Computed values

[GGA-PBEsol] Rh2GeTe [P21/c]: calculated VBM–CBM gap = 0.00 eV
[HSE] Os3RuSi4 [R3]: calculated VBM–CBM gap = 1.00 eV
[DD-r²SCANH with spin-orbit coupling] Cu2Ba3S2F4 [Cmmm]: calculated VBM–CBM gap = 3.23 eV
[HSE] 15R-ZnS: calculated VBM–CBM gap = 3.46 eV [experiment: ZnS (sphalerite, F-43m): band gap 3.6 eV (at Γ)]
[LDA] Cd2CaP2 [P-3m1], under biaxial strain of +2.4% in the (0001) plane: calculated VBM–CBM gap = 0.61 eV [experiment: unstrained Cd2CaP2 (P-3m1): band gap 1.58 eV (powder, photoluminescence)]
[HSE06 with spin-orbit coupling] SbOI [P4/nmm]: calculated VBM–CBM gap = 1.71 eV
[r²SCAN+rVV10] HgI4 [C2/c]: calculated VBM–CBM gap = 0.00 eV
[DD-r²SCANH with spin-orbit coupling] RbLiSi2O5 [Cc]: calculated VBM–CBM gap = 8.48 eV
[r²SCAN] body-centered tetragonal In, shear strain of +1.5% between the [001] and [100] directions: calculated VBM–CBM gap = 0.00 eV [experiment: unstrained In (I4/mmm): band gap 0 eV (a metal, no gap)]
[an optimally tuned hybrid with spin-orbit coupling] Hg3(AsO4)I [Pc]: calculated VBM–CBM gap = 2.39 eV
[HSE] CsCl-type RbI [Pm-3m]: calculated VBM–CBM gap = 4.37 eV [experiment: RbI (rock salt, Fm-3m): band gap 6.3 eV (mostly low-temperature values)]
[HSE] PdCl3 [C2/m]: calculated VBM–CBM gap = 0.26 eV
[HSE03] antifluorite Rb2S [Fm-3m]: calculated VBM–CBM gap = 2.81 eV
[r²SCAN] GaBiO3 [Cm]: calculated VBM–CBM gap = 2.67 eV
[HSE] rock-salt NaI: calculated VBM–CBM gap = 4.89 eV [experiment: band gap 5.9 eV (at an uncertain temperature)]
[HSE06+D3] ThP2S6 [P42/m]: calculated VBM–CBM gap = 3.57 eV